First-principles data

Within DFT-PBE, CaB<sub>2</sub>O<sub>3</sub>F<sub>2</sub> (P31m) is found to have an E<sub>form</sub> of -2.9 eV atom⁻¹. KOH·4H<sub>2</sub>O (Amm2) was studied in r²SCAN+rVV10, where its E<sub>form</sub> equals -1.2 eV atom⁻¹. Within DFT-PBE, TiP (P6<sub>3</sub>/mmc) is found to have an E<sub>form</sub> of -1.1 eV atom⁻¹. As measured, TiP (hexagonal, P63/mmc) has a formation enthalpy of -283 kJ/mol (298 K). Within DFT-r2SCAN, LaPdSb<sub>2</sub> (P4/nmm) is found to have an E<sub>form</sub> of -1.0 eV atom⁻¹. BaCdSi (P6<sub>3</sub>/mmc) was studied in DFT-r2SCAN, where its E<sub>form</sub> equals -0.4 eV atom⁻¹. SmPaC<sub>2</sub> (R-3m) was studied in DFT-r2SCAN, where its E<sub>form</sub> equals -0.5 eV atom⁻¹. Within DFT-HSE06, chalcopyrite CuInS<sub>2</sub> (I-42d) is found to have an E<sub>form</sub> of -0.6 eV atom⁻¹. Measurements on it find a formation enthalpy of -221.7 kJ/mol. Within SevenNet-l3i5 (machine-learned potential), TiPtSi2 (Pmn21) is found to have an E<sub>form</sub> of -0.6 eV atom⁻¹. CaNi<sub>3</sub>P<sub>2</sub> (P-3m1) was studied in DFT-r2SCAN, where its E<sub>form</sub> equals -0.8 eV atom⁻¹. CaCu<sub>3</sub>Ni<sub>4</sub>O<sub>12</sub> (Im-3) was studied in DFT-r2SCAN, where its E<sub>form</sub> equals -1.1 eV atom⁻¹. NaClO<sub>4</sub> (P-43m) was studied in DFT-HSE06, where its E<sub>form</sub> equals -0.5 eV atom⁻¹. Experiment gives NaClO4 (Cmcm) a formation enthalpy of -383.3 kJ/mol (298.15 K, evaluated thermochemical table). MnTe<sub>2</sub> (Fd-3m) was studied in DFT-r2SCAN, where its E<sub>form</sub> equals -0.4 eV atom⁻¹. When MnTe2 (Pa-3) is measured, the formation enthalpy is -125.6 kJ/mol. Within DFT-r2SCAN, Li2Cu2O3 (P4/mmm) is found to have an E<sub>form</sub> of -1.2 eV atom⁻¹. chalcopyrite AgGaS<sub>2</sub> was studied in r²SCAN+rVV10, where its E<sub>form</sub> equals -0.6 eV atom⁻¹. As measured, it has a formation enthalpy of -302.8 kJ/mol (298 K, EMF). MgP<sub>2</sub>O<sub>4</sub>F<sub>4</sub> (C2) (no spin) was studied in r²SCAN+U, where its E<sub>form</sub> equals -2.8 eV atom⁻¹. Within r²SCAN+rVV10, Li3TlCl2 (P-3m1) is found to have an E<sub>form</sub> of -1.4 eV atom⁻¹. Within r²SCAN+U, Ca2CrRuO6 (R-3) is found to have an E<sub>form</sub> of -2.5 eV atom⁻¹. K<sub>2</sub>FeIO<sub>6</sub> (R-3m) was studied in DFT-r2SCAN, where its E<sub>form</sub> equals -1.2 eV atom⁻¹. Within DFT-r2SCAN, Sr2MnGe2 (Cmcm) is found to have an E<sub>form</sub> of -0.6 eV atom⁻¹. LiCu<sub>2</sub>O<sub>3</sub> (Pmmn) was studied in DFT-r2SCAN, where its E<sub>form</sub> equals -1.1 eV atom⁻¹. Within PET-OMat-S (machine-learned potential), cubic CsCdBr<sub>3</sub> is found to have an E<sub>form</sub> of -1.4 eV atom⁻¹. When CsCdBr3 (P63/mmc) is measured, the formation enthalpy is -743 kJ/mol, or -1.54 eV/atom (powder, 298.1 K, solution calorimetry). Na<sub>3</sub>Mn<sub>2</sub>O<sub>2</sub>S<sub>2</sub> (C2) was studied in DFT-r2SCAN, where its E<sub>form</sub> equals -1.5 eV atom⁻¹. Ca3AsBr3 (Pm-3m) was studied in r²SCAN+rVV10, where its E<sub>form</sub> equals -2.0 eV atom⁻¹. Na<sub>2</sub>LuSbTe<sub>4</sub> (P2/m) was studied in r²SCAN+D3, where its E<sub>form</sub> equals -1.0 eV atom⁻¹. Within DFT-r2SCAN, ZnAs (Pbca) is found to have an E<sub>form</sub> of -0.2 eV atom⁻¹. Cs2TiOF4 (P4/nmm) was studied in r²SCAN+rVV10, where its E<sub>form</sub> equals -3.4 eV atom⁻¹. RbLaHfZrO6 (Amm2) (2 + 2 superlattice) was studied in DFT-PBE, where its E<sub>form</sub> equals -3.2 eV atom⁻¹. GaSbBP<sub>3</sub> (P3m1) was studied in DFT-PBE (remark: doubtful: it includes the strain energy of another functional's geometry), where its E<sub>form</sub> equals 0.1 eV atom⁻¹. LuCuO<sub>2</sub> (R-3m) was studied in DFT-r2SCAN, where its E<sub>form</sub> equals -2.6 eV atom⁻¹. CsLi<sub>5</sub>S<sub>3</sub> (C2/m) was studied in DFT-PBE, where its E<sub>form</sub> equals -1.3 eV atom⁻¹. delafossite CuScO<sub>2</sub> (R-3m) was studied in DFT-PBEsol, where its E<sub>form</sub> equals -2.4 eV atom⁻¹. Within DFT-r2SCAN, Li<sub>4</sub>SrP<sub>2</sub> (R-3m) is found to have an E<sub>form</sub> of -1.0 eV atom⁻¹.